| formula | space group | system | functional | remark | result | measured |
|---|---|---|---|---|---|---|
| CS3Y8 | R-3m, no. 166 | - | r2SCAN+rVV10 | - | calculated bandgap 0.0 eV | - |
| NaTe2Y | R-3m, no. 166 | - | r2SCAN+rVV10 | - | volumetric mass density 4.90 g/cm³; cohesive energy (E_coh) 4.20 eV per atom | - |
| Al2NiRh3 | P4/mmm, no. 123 | - | DFT-PBEsol | - | calculated bandgap 0.0 eV | - |
| Cu3As0.5Fe0.5S4 | I-42m, no. 121 | chemically disordered alloy | DFT (r2SCAN) | - | enthalpy of formation -0.3 eV per atom | - |
| AsP2S3Sc6 | C2/m, no. 12 | - | DFT (r2SCAN) | - | mean Bader charge on scandium atoms 1.68 e; mean Bader charge on arsenic atoms -1.74 e; mean Bader charge on phosphorus atoms -1.88 e; mean Bader charge on sulfur atoms -1.52 e | - |
| yttrium sesquisulfide | P-3m1, no. 164 | - | HSE12 | - | cell volume per atom 23 A^3/atom | Y2S3 (P21/m): volume = 23.57 Å³/atom (293 K, diffraction) |
| Co2PtRe | I-4m2, no. 119 | - | DFT (r2SCAN) | - | enthalpy of formation 0.1 eV per atom | - |
| (101)-oriented PdSiTe2 surface | I-42d, no. 122 | - | DFT (r2SCAN) | perhaps lowered by a distortion | surface energy per unit area 0.1 J/m² | - |
| Y2Ni3Ir | R-3m | - | DFT (r2SCAN) | - | calculated bandgap 0.0 eV | - |
| Ag3O4Sb | P4122, no. 91 | - | r2SCAN + SOC | The undoped crystal's own electrons and holes change the coefficient by 10 μV/K or more up to 10¹⁹ per cm³ at 300 K, up to 10²⁰ at 600 K and up to 10²¹ at 900 K, and the second set's often at heavier doping and lower temperature too. Those values, of which some even have their sign reversed, hang on the gap, and on giving electrons and holes the same relaxation time. r2SCAN usually makes a gap too narrow. HSE06 gives these bands a gap of 1.04 eV | Seebeck coefficient Sa of the undoped material at 300 K -287 μV/K; Seebeck coefficient Sa of the undoped material at 600 K -181 μV/K; Seebeck coefficient Sa of the undoped material at 900 K -156 μV/K; thermopower S (undoped, c direction, 300 K) -364 μV/K; thermopower S (undoped, c direction, 600 K) -212 μV/K; thermopower S (undoped, c direction, 900 K) -171 μV/K | - |
| OsGe2 | C2/m | - | DFT (r2SCAN) | - | current spin polarization P (majority minus minority) 0.00 %; lowest plasma frequency ωp along any direction 0.47 eV; largest principal value of the plasma frequency tensor 1.07 eV; ρλ product 184.6 10⁻¹⁶ Ω m²; ρλ along the best axis 105.7 10⁻¹⁶ Ω m²; ρλ figure of merit along the least favorable axis 423.8 10⁻¹⁶ Ω m² | - |
| Na3PaNp2Se6 | C2/m | - | r2SCAN+rVV10 | - | calculated bandgap 0.0 eV | - |
| ClH2O2Pu | P21/m, no. 11 | - | DFT (r2SCAN) | - | Pu spin moment magnitude (with SOC) 4.31 μ_B | - |
| Cl2I4K2Sn | C2/m, no. 12 | - | PBEsol+SOC | doubtful: it includes the strain energy of another functional's geometry | enthalpy of formation -1.2 eV per atom | - |
| Li3O4Pu | I4/mmm, no. 139 | - | hybrid DFT (HSE06) | - | calculated Eg (direct) 3.22 eV | - |
| Ca2CrNbO6 | P21/c, no. 14 | O 1s XPS peak, reference: IrO2, in space group 136 | DFT (r2SCAN) | - | EB measured from E_VBM 529.03 eV; core-level binding energy shift -0.97 eV; core-level shift in the initial-state approximation -2.22 eV; core-hole screening contribution to the binding energy shift 1.25 eV | - |
| Pm-3m SrTiO3(100) on Pnma InSbS3(001) | - | - | r2SCAN+rVV10 with HSE06 band edges | - | valence band step from InSbS3 to SrTiO3 1.36 eV; conduction band step from InSbS3 to SrTiO3 2.54 eV | - |
| Sc4CS3 | Cmmm | - | DFT (LDA) | - | cell volume per atom 16 A^3/atom | - |
| Na5PuS5 | C2/m, no. 12 | - | r2SCAN shifted to the HSE06 gap | - | static index of refraction (electronic only) 2.33; electronic dielectric constant 5.44; refractive index n (λ = 589 nm) 2.21; long-wavelength Δn 0.114; refractive-index anisotropy at 589 nm 0.398; photon energy at which the direct absorption coefficient reaches 1 μm⁻¹ 1.47 eV | - |
| CPtZr3 | Imma, no. 74 | - | DFT (r2SCAN) | - | density of states at the Fermi level with spin-orbit coupling 0.36 per eV per atom; atomisation energy per atom including spin-orbit effects 6.84 eV per atom | - |
| Ag2Cl6K3 | I4/mmm, no. 139 | - | r2SCAN+rVV10 | - | principal component of the electric field gradient at the silver site -5.72 ×10²¹ V/m²; Ag quadrupolar asymmetry parameter ηQ 0.00 | - |
| Cu2NiO4 | Fdd2, no. 43 | - | r2SCAN+U | - | distance to the convex hull 126 meV/atom; volumetric mass density 5.80 g/cm³ | - |
| Au2Se4SnSr | I222, no. 23 | - | HSE06 + SOC | - | 900 K thermoelectric power (TEP) without doping 112 μV/K | - |
| Cu2GaMg | P4/mmm, no. 123 | - | DFT (r2SCAN) | - | volumetric mass density 6.599 g/cm³; mean distance to the closest neighbouring atom 2.631 Å; unit-cell edge length a 4.136 Å; unit-cell edge length c 3.253 Å; ⟨dNN⟩ (Cu site, 12-fold coordination) 2.729 Å | - |
| In2PdPt3 | P4/mmm, no. 123 | - | mBEEF | - | enthalpy of formation -0.3 eV per atom | - |
| As4AuZr2 | P-4m2, no. 115 | - | HSE12s+SOC | - | cell volume per atom 19 A^3/atom | - |
| Li2Be2PAs | P-6m2 | - | hybrid DFT (HSE06) | - | calculated bandgap 1.9 eV | - |
| Ho2K2PaS6 | C2/m, no. 12 | - | r2SCAN+rVV10 | - | non-4f contribution to the total magnetic moment 1 μB per formula unit; magnetisation excluding the 4f contribution 0.038 T | - |
| CaO6Si2Zn clinopyroxene | - | Sb atom occupying a Si lattice site (SbSi), 1 of 8 replaced | vdW-DF | - | net spin magnetization integrated over the cell 1 μ_B; maximum local spin moment 0.314 μ_B | - |
| (100)-oriented dicalcium stannate surface | Pbam, no. 55 | film 14.3 angstroms in thickness | HSE12s | doubtful: it includes the strain energy of another functional's geometry | surface energy per unit area 1.7 J/m² | - |
| Al8Mo2W | C2/m, no. 12 | - | DFT (r2SCAN) | - | elastic stiffness C11 325 GPa; elastic stiffness C12 91.0 GPa; elastic stiffness C13 61.2 GPa; elastic stiffness C22 275 GPa; elastic stiffness C23 114 GPa; elastic stiffness C33 282 GPa | - |
| N2SeSnV4 | P-6m2, no. 187 | - | PBEsol+SOC | doubtful | electronic DOS in a window of about ±0.2 eV centered on the Fermi energy 0.891 states/eV per atom; maximum local spin moment 0.708 μ_B; magnitude of the largest atomic orbital magnetic moment 0.009 μ_B | - |